Computed values

r2SCAN predicts that Hf2GaSb3 (P-4m2) has a modulus of rigidity (G) of 66.4 GPa, a modulus of elasticity in tension of 163 GPa, a Poisson's ratio σ of 0.23, a calculated density of 9.91 g/cm3, a bulk modulus −V(∂P/∂V) of 101 GPa and a universal anisotropy factor A_U of 0.25.
r2SCAN predicts that Mg2ZnO3 (Immm) has a modulus of rigidity (G) of 110 GPa and a modulus of elasticity in tension of 274 GPa.
r2SCAN predicts that HfPdPtZn (I-4m2) has a modulus of rigidity (G) of 57.4 GPa, a modulus of elasticity in tension of 156 GPa, a Poisson's ratio σ of 0.36, a calculated density of 14.3 g/cm3, a bulk modulus −V(∂P/∂V) of 182 GPa and a universal anisotropy factor A_U of 1.8.
r2SCAN predicts that Mn4B3N (P-6m2) has a modulus of rigidity (G) of 154 GPa and a modulus of elasticity in tension of 380 GPa.
r²SCAN+rVV10 gives orthorhombic Bi2Se3 (Pnma) a modulus of rigidity (G) of 14.0 GPa, a modulus of elasticity in tension of 36.4 GPa, a Poisson's ratio σ of 0.30, a calculated density of 7.65 g/cm3, a bulk modulus −V(∂P/∂V) of 28.2 GPa and a universal anisotropy factor A_U of 3.9. In the lab, Bi2Se3 (R-3m) shows a Young's modulus of 58.6 GPa (film, polycrystalline, (00l)-textured, nanoindentation). In the lab, Bi2Se3 (hexagonal, R-3m) shows a density of 7.5 g/cm³ (298 K). In the lab, Bi2Se3 (rhombohedral tetradymite, R-3m) shows a bulk modulus of 53 GPa (300 K, high-pressure powder XRD).
r2SCAN gives CaNi5Zn7 (Imm2) a modulus of rigidity (G) of 53.0 GPa, a modulus of elasticity in tension of 139 GPa, a Poisson's ratio σ of 0.31, a calculated density of 7.48 g/cm3, a bulk modulus −V(∂P/∂V) of 121 GPa and a universal anisotropy factor A_U of 0.76.
r²SCAN+rVV10 gives SrLa4As5 (Immm) a modulus of rigidity (G) of 30.8 GPa, a modulus of elasticity in tension of 79.8 GPa, a Poisson's ratio σ of 0.29, a calculated density of 5.68 g/cm3, a bulk modulus −V(∂P/∂V) of 64.4 GPa and a universal anisotropy factor A_U of 1.2.
r2SCAN predicts that MoAg8Ge7Si8P24 (Cm) has a modulus of rigidity (G) of 42 GPa and a modulus of elasticity in tension of 108 GPa.
r2SCAN gives SrAg2O4 (P42/mmc) a modulus of rigidity (G) of 28 GPa and a modulus of elasticity in tension of 72 GPa.
r2SCAN predicts that Cr3Mn (P4/mmm) has a modulus of rigidity (G) of 96.1 GPa, a modulus of elasticity in tension of 189 GPa, a Poisson's ratio σ of -0.02, a calculated density of 6.49 g/cm3, a bulk modulus −V(∂P/∂V) of 60.5 GPa and a universal anisotropy factor A_U of 0.08.
r2SCAN gives La4S7 (I-42m) a modulus of rigidity (G) of 39.7 GPa, a modulus of elasticity in tension of 102 GPa, a Poisson's ratio σ of 0.28, a calculated density of 4.80 g/cm3, a bulk modulus −V(∂P/∂V) of 78.4 GPa and a universal anisotropy factor A_U of 0.08.
r2SCAN predicts that CaAgF4 (I4/mcm) has a modulus of rigidity (G) of 35 GPa and a modulus of elasticity in tension of 92 GPa.
r2SCAN predicts that Sr4SnO6 (R-3c) has a modulus of rigidity (G) of 52.7 GPa, a modulus of elasticity in tension of 134 GPa, a Poisson's ratio σ of 0.27, a calculated density of 5.51 g/cm3, a bulk modulus −V(∂P/∂V) of 96.5 GPa and a universal anisotropy factor A_U of 0.35.
r2SCAN gives VFe7Co4 (Immm) a modulus of rigidity (G) of 114 GPa and a modulus of elasticity in tension of 284 GPa.
r2SCAN predicts that Ti3Sn7O20 (Cmmm) has a modulus of rigidity (G) of 104 GPa and a modulus of elasticity in tension of 268 GPa.
r2SCAN predicts that Ca2AgO3 (C2/m) has a modulus of rigidity (G) of 58.4 GPa, a modulus of elasticity in tension of 148 GPa, a Poisson's ratio σ of 0.27, a calculated density of 4.85 g/cm3, a bulk modulus −V(∂P/∂V) of 102 GPa and a universal anisotropy factor A_U of 0.69.